Simulation summary

compound  symmetry  case  functional  remark  result  lab value
corkite (PbFe3(PO4)(SO4)(OH)6)  -  -  r2SCAN+U  -  magnetization M 0.00 μB per atom  -
CaMgRh4  F-43m  -  r2SCAN  -  single-crystal elastic constant C11 197 GPa; single-crystal elastic constant C12 126 GPa; single-crystal elastic constant C44 68.3 GPa  -
RaNb2O6  P2_1/c  -  r2SCAN  -  energy above the convex hull 0.0 meV atom⁻¹; cohesive energy Ec 6.57 eV/atom; theoretical density 6.52 g/cm^3; ΔHf (incl. SOC) -3.084 eV/atom  -
Cu2MoSe4  P-42m  sheet, 1 layer  HSE06+BSE  -  Eb^exc of the direct-exciton ground state 1.070 eV; lowest optically allowed excitonic transition energy 1.466 eV  -
La2MnRh4Ge3  P-4m2  neutral manganese antisite on the lanthanum site (Mn_La), 30-atom cell  r2SCAN  not the ground state  average outward breathing displacement of the defect's nearest neighbours -0.048 Å; maximum host-atom displacement 0.163 Å  -
IrNb15N16  Fmm2  dilute Ir solute  r2SCAN  -  dopant heat of solution ΔH_sol 3.83 eV; dopant ΔH_sol at saturation 4.20 eV; change in supercell volume induced by a single dopant atom 2.5 Å3  -
ErNi4B  P6/mmm  -  r2SCAN  -  energy of the highest-frequency phonon mode 81 meV  -
stannite Cu2CdGeTe4  -  -  r2SCAN+rVV10  -  phonon contribution to the Helmholtz free energy (T = 50 K) 22 meV atom⁻¹; phonon contribution to the Helmholtz free energy (T = 100 K) 15 meV atom⁻¹; phonon contribution to the Helmholtz free energy (T = 200 K) -12 meV atom⁻¹; phonon contribution to the Helmholtz free energy (T = 298 K) -50 meV atom⁻¹; phonon contribution to the Helmholtz free energy (T = 600 K) -212 meV atom⁻¹; phonon contribution to the Helmholtz free energy (T = 1000 K) -486 meV atom⁻¹  -
Pt3Ge  Imma  -  HSE06  -  theoretical band gap Eg 0.00 eV  -
HfTiAgCu  P4mm  -  PET-OMat-S (machine-learned potential)  -  lowest optical phonon frequency at Γ (imaginary shown as negative) 114.6 cm⁻¹  -
NaAlMo2O8  C2/c  -  r2SCAN  -  wavenumber of the highest-lying longitudinal polar phonon 1012 cm⁻¹  -
lead sesquioxide  R-3  at 300 K  r2SCAN+rVV10  -  median speed of heat-carrying phonons along the lowest-κ direction 0.82 km s⁻¹; median τ of heat-carrying phonons along the direction of lowest κ 18 ps  -
Y2Cu2O2SeS  P4mm  electrons  r2SCAN + spin-orbit coupling  -  (PF/τ)_max (600 K) 12 ×10¹⁰ W/(m K² s); (PF/τ)_max (900 K) 26 ×10¹⁰ W/(m K² s)  -
ytterbium(II) iodide  P-3m1  -  r2SCAN + spin-orbit coupling  The undoped crystal's own electrons and holes change the coefficient by 10 μV/K or more up to 10¹⁹ per cm³ at 300 K, up to 10²¹ at 600 K and up to 10²¹ at 900 K, and the second set's often at heavier doping and lower temperature too. Those values, of which some even have their sign reversed, hang on the gap, and on giving electrons and holes the same relaxation time. r2SCAN usually makes a gap too narrow. HSE06 gives these bands a gap of 2.43 eV; The holes are so heavy that they may hop rather than move in bands, which the calculation assumes  electrical conductivity per relaxation time σ/τ of the undoped material at 300 K 0.023 ×10¹⁸ per Ω m s; electrical conductivity per relaxation time σ/τ of the undoped material at 600 K 2.2 ×10¹⁸ per Ω m s; electrical conductivity per relaxation time σ/τ of the undoped material at 900 K 11 ×10¹⁸ per Ω m s  -
YC2  C2/m  -  r2SCAN  -  mean atoms-in-molecules (AIM) charge on Y 1.85 e; mean atoms-in-molecules (AIM) charge on C -0.92 e  -
LaCoGaN  P4/nmm  -  r2SCAN  -  number of electrons in occupied 5d states per La atom 1.7; centroid of the occupied La 5d PDOS (EF = 0) -2.76 eV; number of electrons in occupied 4f states per La atom 0.2; centroid of the occupied La 4f PDOS (EF = 0) -2.25 eV; number of electrons in occupied 3d states per Co atom 7.8; centroid of the occupied Co 3d PDOS (EF = 0) -1.72 eV  -
Ca3InSn2  P4/mmm  -  r2SCAN  -  plasma frequency ωp 5.45 eV; √⟨v_F²⟩ 9.10 ×10⁵ m/s; λ × ρ0 15.6 ×10⁻¹⁶ Ω m²; plasma frequency along the direction where it is lowest 3.85 eV; maximum plasma energy ħω_p 6.09 eV; ρ0λ along the best axis 12.6 ×10⁻¹⁶ Ω m²  -
Nb9MoO25  C2  -  HSE06  -  electron effective mass along the lightest direction 0.44 m₀; largest principal electron effective mass 1.4 m₀; n-type DOS effective mass 0.58 m₀; conduction-band effective DOS at 300 K 1.1e+19 cm⁻³; effective hole mass 13 m₀; mh* in the lightest direction 6.0 m₀  -
9R-BaRuO3  R-3m  -  r2SCAN+rVV10  -  volume 13.6 A^3/atom  volume 13.78 Å³/atom (diffraction)
Nd5Sb3  P63/mcm  -  r2SCAN+rVV10  -  volume 30.3 A^3/atom  -
ReP2H8Br6  Fm-3m  -  r2SCAN+rVV10  -  number of electrons in occupied 5d states per Re atom 5.1; VBM-referenced center of mass of the occupied Re 5d partial DOS -2.69 eV; number of electrons in occupied 3p states per P atom 3.1; VBM-referenced center of mass of the occupied P 3p partial DOS -6.11 eV; number of electrons in occupied 1s states per H atom 0.7; VBM-referenced center of mass of the occupied H 1s partial DOS -6.12 eV  -
Fe3Co4  R-3m  -  r2SCAN  -  reflectance at a wavelength of 450 nm 50 %; reflectance at a wavelength of 550 nm 50 %; reflectance at a wavelength of 633 nm 49 %; reflectance at a wavelength of 650 nm 49 %  -
YRuF6  R-3  -  r2SCAN  -  enthalpy of formation -3.09 eV/atom  -
Pd14PtIn  Amm2  -  r2SCAN  -  Pt local moment 0.28 Bohr magnetons  -
Sb(SH)S  Pnma  compare: mixture  RPBE against the same mixture relaxed again  -  RPBE energy relative to the mixture of competing phases -4 meV atom⁻¹  -
half-Heusler NbIrGe  F-43m  -  r2SCAN + spin-orbit coupling  -  spin splitting ΔEVB 0.00 meV; spin-orbit-induced spin splitting in the conduction band 0.00 meV  -
Cd2HgTe3  Cc  Pb substituting for Hg, 1 in 6  r2SCAN  -  lattice parameter along the a axis 8.076 Å; lattice constant b 13.99 Å; cell length c 8.102 Å; mean dopant–neighbour distance over the 4 closest atoms 3.101 Å; change in cell volume per atom 1.837 %  -
W2Rh9Zn  P4/mmm  cobalt substitutional on rhodium (Co_Rh) (site 4 of 4), 5.56% Co  rMS-RPBEl  -  DOS near EF (about ±0.4 eV) 0.730 states/eV per atom  -
Mo6Mn6C  Fd-3m  -  r2SCAN  -  magnetization M 0.45 μB per atom  -
Mg3MnNi5  P-3m1  -  r2SCAN  -  theoretical density 5.82 g/cm^3; energy relative to competing phases 32 meV atom⁻¹; cohesive energy Ec 3.67 eV/atom; total density of states (TDOS) at EF 0.65 per eV per atom  -
CrNbCN  R3m  (11-20) facet, 4.6 Å film  PBEsol  -  γ_surf 2.89 J m-2  -
Sc4Ru3Al  R-3m  -  r2SCAN  -  shear modulus 51.9 GPa; E 138 GPa; Poisson's coefficient ν 0.33; theoretical density 6.26 g/cm^3; bulk modulus B 133 GPa; elastic anisotropy index Aᵁ 0.27  -